Calculated properties

Sc$_{2}$Ti$_{3}$Sb$_{2}$S$_{12}$ (space group C2/m) was studied in HSE06+D3, where its calculated energy gap equals 0.77 eV.

Within r2SCAN, YMg$_{11}$Al (space group C2/m) is found to have an unscreened Drude plasma frequency ħω_p of 4.41 eV, a minimum unscreened plasma energy over polarizations of 3.93 eV, a lowest plasmon energy of 11.31 eV, a plasmonic FOM (−Re ε/Im ε) at 633 nm of 1.1, a solar absorptivity of the opaque material of 22 % and a VLT (10 nm film) of 17 %.

Silicon substituting for zirconium next to magnesium substituting for zirconium in monoclinic ZrO$_{2}$ (space group P2$_{1}$/c) was studied in HSE06 (remark: the host may rearrange around Mg_Zr–Si_Zr(+1); a lower state of Mg_Zr–Si_Zr(+1) may be missing; shallow levels aren't counted), where its q$_{max}$ (most positive stable charge) equals 1 e.

the zircon-type CaCrO$_{4}$ (101)/cubic AlAs (110) heterointerface was studied in r2SCAN+rVV10 with HSE06 band edges, where its valence band discontinuity ΔE$_{v}$ (positive if higher in the film) equals -3.19 eV and its conduction band discontinuity ΔE$_{c}$ (positive if higher in the film) equals -1.61 eV.

the 4H-type SiC (10−10)–CoAl (110) interface was studied in r2SCAN+rVV10 (remark: this method failed its lab check), where its interface separation energy equals 2.97 J m⁻², its work of adhesion (limited to the metal's work of cohesion) equals 2.97 J m⁻² and its contact angle θ equals 84 degrees.

Within DD-PBE0, La2HfZrO7 (space group Cm) is found to have a calculated direct band gap of 6.787 eV.

Within r2SCAN, YNi$_{2}$P$_{2}$ (space group P4/nmm) (remark: metallic, and in good metals electrons carry most of the heat) is found to have a K/G of 2.17, a longitudinal speed of sound of 6.29 km s⁻¹, a transverse wave speed c$_{T}$ of 3.36 km s⁻¹, an average speed of sound of 3.75 km s⁻¹, a Debye temp. of 462 K and a minimum lattice thermal conductivity of 1.2 W/(m·K).

NiBr$_{2}$F$_{8}$ (space group P-1) was studied in r2SCAN+rVV10, where its total magnetic moment per atom equals 0.00 μB per atom.

Within r2SCAN, BiScWO$_{6}$ (space group P-31c) is found to have a formation energy of -2.48 eV atom⁻¹.

ZrGaSn (space group Cmcm) was studied in r2SCAN, where its elastic stiffness constant C$_{11}$ equals 164 GPa, its elastic stiffness constant C$_{12}$ equals 68.6 GPa, its elastic stiffness constant C$_{13}$ equals 85.2 GPa, its elastic stiffness constant C$_{22}$ equals 138 GPa, its elastic stiffness constant C$_{23}$ equals 46.2 GPa and its elastic stiffness constant C$_{33}$ equals 186 GPa.

Al$_{6}$GaP$_{4}$As$_{3}$ (space group R3m) (-1.6% biaxial strain in the (0001) plane) was studied in PBEsol, where its V/N equals 21.0 Å^3/atom.

Within r2SCAN, Ca$_{3}$Tm$_{2}$UN$_{6}$ (space group C2/m) is found to have an electron DOS mass m$_{de}$ of 6.5 m0, a N$_{c}$ at 300 K of 4.1e+20 per cm³, a CB1–CB2 separation of 0.34 eV, a hole eff. mass of 4.2 m0, a valence-band density-of-states effective mass of 10 m0 and an effective valence band density of states (300 K) of 8.5e+20 per cm³.

CrFe4Rh5 (space group P4/mmm) was studied in r2SCAN, where its ε$_{2}$ at 0.5 eV excluding the intraband (Drude) term equals 47, its ε$_{2}$ at 0.75 eV excluding the intraband (Drude) term equals 45, its ε$_{2}$ at 1 eV excluding the intraband (Drude) term equals 39, its ε$_{2}$ at 1.25 eV excluding the intraband (Drude) term equals 28, its ε$_{2}$ at 1.5 eV excluding the intraband (Drude) term equals 30 and its ε$_{2}$ at 2 eV excluding the intraband (Drude) term equals 33.

The (110) face of HfMoO$_{4}$ (space group C2/m) was studied in PBEsol, where its surface energy per unit area equals 1.57 J m⁻².

LuAgS$_{2}$ (space group I4$_{1}$/amd) was studied in HSE06, where its calculated minimum direct energy gap equals 3.50 eV and its calculated band-gap energy (incl. SOC) equals 1.74 eV.

Within r2SCAN, Co$_{2}$AlGe (space group P4/mmm) is found to have a product of resistivity and electron mean free path along the least favourable axis of 13.1 ×10⁻¹⁶ Ω m² and a transport spin polarization P$_{t}$ of 54 %.

Within r2SCAN, Hf2VNi2Pd2As4 (space group Pm) is found to have a nearest-neighbour Ni–As distance of 2.36 Å, a nearest-neighbour V–As distance of 2.46 Å, a nearest-neighbour Pd–As distance of 2.47 Å and a nearest-neighbour Hf–As distance of 2.70 Å.

Within r2SCAN with HSE06 band edges, fluorine substituting for oxygen in Hf$_{3}$SnO$_{8}$ (space group P2) (site 2e at 0.28 0.21 0.82, in the growth that favours it most) is found to have a formation energy in the +1 charge state with the Fermi level at the valence band maximum of -3.05 eV and a formation energy in the -1 charge state with the Fermi level at the valence band maximum of 5.64 eV.

palmierite-type Ba$_{3}$V$_{2}$O$_{8}$ was studied in MS2, where its V/N equals 15.8 Å^3/atom. Experiment gives Ba3V2O8 (R-3m) a volume of 15.88 Å³/atom (diffraction).

TaC on BeTe(110) was studied in r2SCAN, where its interfacial energy σ equals 1.50 J m⁻².

Within r2SCAN, EuZnSbF (space group P4/nmm) is found to have an elastic stiffness constant C$_{11}$ of 112 GPa, an elastic stiffness constant C$_{12}$ of 24.2 GPa, an elastic stiffness constant C$_{13}$ of 37.6 GPa, an elastic stiffness constant C$_{33}$ of 63.1 GPa, an elastic stiffness constant C$_{44}$ of 19.1 GPa and an elastic stiffness constant C$_{66}$ of 18.4 GPa.

Within r2SCAN, Hf6ZrNb (space group Amm2) is found to have a nearest-neighbour Hf–Nb distance of 2.94 Å, a NN Hf–Hf separation of 2.98 Å and a nearest-neighbour Hf–Zr distance of 3.08 Å.

BaFePuO$_{6}$ (space group P-31c) was studied in r2SCAN+U, where its n(Pu 5f) per atom summed over filled states equals 4.7, its centre of gravity of the occupied Pu 5f states with respect to the top of the valence band equals -2.17 eV, its n(O 2p) per atom summed over filled states equals 4.7 and its centre of gravity of the occupied O 2p states with respect to the top of the valence band equals -2.44 eV.

Sc$_{5}$Cu$_{4}$In (space group P4/mmm) was studied in r2SCAN, where its CIELAB lightness L* equals 70, its CIELAB a* (+ red, − green) equals 1, its color parameter b* equals 5 and its C* equals 5.